| Formula | Space group | System | Functional | Remark | Result | measured |
|---|---|---|---|---|---|---|
| NaRhSSe | R3m | - | PET-OMAD-S (machine-learned potential) | - | shear modulus (Hill average) 29.12 GPa; Young's modulus (Hill average) 72.53 GPa; elastic constant C11 105.8 GPa; elastic constant C12 32.76 GPa; elastic constant C13 6.42 GPa; elastic constant C33 124.3 GPa | - |
| Zr₄Zn₂O | C2/m | - | DFT (r2SCAN) | - | electron phonon coupling lambda 0.81; three lowest branches share of lambda 37 %; superconducting temperature 6.3 K; superconducting temperature anisotropic 6.8 K; superconducting temperature by McMillan's formula 6.6 K; superconducting temperature by Allen and Dynes formula 6.9 K | - |
| Li₄CuNBrCl | Imm2 | +1% biaxial strain in the (010) plane, other dimensions held | GW (G0W0 from r2SCAN) | - | computed band gap 2.23 eV | - |
| ordered GaTe₀.₅Se₀.₅ | R3m | - | rev-vdW-DF2 | - | computed band gap 0.25 eV | GaTe0.5Se0.5 (alloy, monoclinic, C2/m): band gap = 1.8 eV (nanostructure, photoluminescence) |
| PdAu2Zn | I4/mmm | - | DFT (r2SCAN) | - | interband ε2 (0.5 eV) 24; interband ε2 (0.75 eV) 13; interband ε2 (1 eV) 21; interband ε2 (1.25 eV) 18; interband ε2 (1.5 eV) 18; interband ε2 (2 eV) 15 | - |
| fergusonite LaNbO4 | C2/c | Ce on La's site, in the growth that favours it most | r2SCAN with HSE06 band edges | - | formation energy with Fermi level at valence band top (charge +1) -2.75 eV; formation energy with Fermi level at valence band top (charge 0) 0.05 eV; formation energy with Fermi level at valence band top (charge -1) 5.42 eV | - |
| bilayer with PtS₂ on top of HfSe₂ | - | - | HSE06 with r2SCAN's spin-orbit shift | - | computed lower sheet's gap 1.13 eV; computed upper sheet's gap 2.62 eV | - |
| VPO5 | P42/mbc | +2% uniaxial strain along [001] | hybrid DFT (HSE06) | - | mean electron effective mass 2.89 electron masses | - |
| ZnN₆ | C2 | +2% uniaxial strain along [100] | DFT (r2SCAN) | without LO-TO splitting | highest zone-center phonon frequency 2233 cm⁻¹ | - |
| (100)-oriented Cs₃BiO₃ surface | P2₁3 | terminated by O over Cs, BiO and Cs₂O, from the bulk band edges | hybrid DFT (HSE06) | - | surface electron affinity 0.68 eV | - |
| Ti12CoAl3 | P4/mmm | - | DFT (r2SCAN) | - | field gradient Vzz (Co) 1.77 ×10²¹ V/m²; field gradient's asymmetry (Co) 0.00; quadrupole coupling size (Co) 18.0 MHz; highest NQR line (Co) 3.86 MHz | - |
| GaAs/a-TbO₀.₉₁N₀.₃₉ interface | - | - | r2SCAN with hybrid band edges | a learned potential made the glass; this method failed its lab check; 4f levels left out | electron barrier 1.064 eV; hole barrier 0.901 eV | - |
| CaLaTi2O6 | Pc | - | r2SCAN+U | - | electrons per atom (filled shells, O 2p) 5.0; band centre from the valence band top (filled shells, O 2p) -5.01 eV | - |
| ordered Zn₀.₄Cd₀.₆Te | I4̄m2 | - | DFT (PBEsol) | - | lowest optical phonon at the zone centre (negative if imaginary) 30.49 cm⁻¹ | - |
| SrNiF₄ | P2₁/c | - | r2SCAN+U | - | quadrupole coupling size (Ni) 6.19 MHz; highest NQR line (Ni) 3.12 MHz | - |
| Cu₂SiO₃ | Cmc2₁ | -0.8% biaxial strain in the (100) plane | rVV10 | - | lattice constant a 9.479 Å; lattice constant b 6.348 Å; lattice constant c 5.278 Å; density 4.249 g/cm³; mean distance to the nearest neighbour 1.722 Å; shortest distance from Cu to its first shell of neighbours 1.887 Å | - |
| CaSn₄Te₅ | Immm | - | r2SCAN+rVV10 | - | band centre from the valence band top (filled shells, Te 5p) -2.98 eV | - |
| MnAu₅Bi | P4/mmm | - | DFT (r2SCAN) | - | states at the Fermi level per eV per atom of its element (Mn 3d) 0.23; states at the Fermi level per eV per atom of its element (Au 5d) 0.093; states at the Fermi level per eV per atom of its element (Bi 6s) 0.017; states at the Fermi level per eV per atom of its element (Bi 6p) 0.63 | - |
| CmHAt₂ | P6₃/mmc | - | hybrid DFT (HSE06) | - | computed least direct gap 3.35 eV; computed band gap with spin-orbit coupling 2.52 eV | - |
| Ca₂MgO₃ | P3̄m1 | - | evGW0@r2SCAN | - | computed band gap 6.90 eV | - |
| Sr₂ZrGeS₅ | Cmc2₁ | - | r2SCAN shifted to the HSE06 gap | - | computed onset above band gap 0.47 eV; onset of direct absorption at 10 per μm 2.02 eV; direct absorption at 589 nm 14 per μm; efficiency of an ideal solar cell 0.5 μm thick by direct absorption 16.7 % | - |
| Dy₃NiGaS₇ | P6₃ | - | DFT (r2SCAN) | - | hole mass (in the ab plane) 1.9 m_e; hole mass (along c) 4.1 m_e | - |
| Cs₃HS₂O₈ | C2/m | - | DFT (r2SCAN) | - | nearest neighbours (H–O) 1.21 Å; nearest neighbours (S–O) 1.46 Å; nearest neighbours (Cs–O) 3.11 Å | - |
| LiMg₂RuH₇ | P6₃/mmc | ruthenium antisite on the magnesium site (Ru_Mg) | r2SCAN with HSE06 band edges | further charges may be stable | unpaired electrons (charge +4) 0.00; unpaired electrons (charge +3) 1; unpaired electrons (charge +2) 0.00; unpaired electrons (charge +1) 1; unpaired electrons (charge 0) 0.00; unpaired electrons (charge -1) 1 | - |
| TaZn | Cmme | - | DFT (r2SCAN) | - | permittivity at 633 nm (ε1) -0.30; permittivity at 633 nm (ε2) 23 | - |
| Ba6La2In4O15 | Cc | - | DFT (r2SCAN) | - | bulk modulus 72 GPa | - |
| BiSnGeO₅ | P1 | - | r2SCAN+rVV10 | - | formation energy -1.64 eV per atom | - |
| NbS₂Br₂ | C2/m | at 600 K | r2SCAN+rVV10 | - | median speed (heat carriers along the worst direction) 1.3 km/s; median lifetime (heat carriers along the worst direction) 18 ps | - |
| SnGeSe2 | Pmc21 | - | r2SCAN and r2SCAN+rVV10 | signs depend on the cell's orientation | Pockels coefficient (r33) -8.54 pm/V; Pockels coefficient (r42) -1.56 pm/V; Pockels coefficient (r23) -1.54 pm/V; Pockels coefficient (r13) -0.94 pm/V; Pockels coefficient (r51) -0.80 pm/V | - |
| Ba6Rh2Au | C2/m | - | DFT (r2SCAN) | - | mean interband ε2 from 800 to 2500 nm 20 | - |
| RbBiSnS₃ | P2₁/m | - | r2SCAN + SOC | - | valence spin splitting 0.00 meV; valence spin splitting coefficient α 0.00 eV Å; conduction spin splitting 0.00 meV; conduction spin splitting coefficient α 0.00 eV Å | - |
| ScGa7N8 | Cm | - | DFT (r2SCAN) | - | refractive indices for light polarised (at θ = 0° from z and φ = 180° from x) 2.359; refractive indices for light polarised (along b) 2.361; refractive indices for light polarised (along a) 2.385 | - |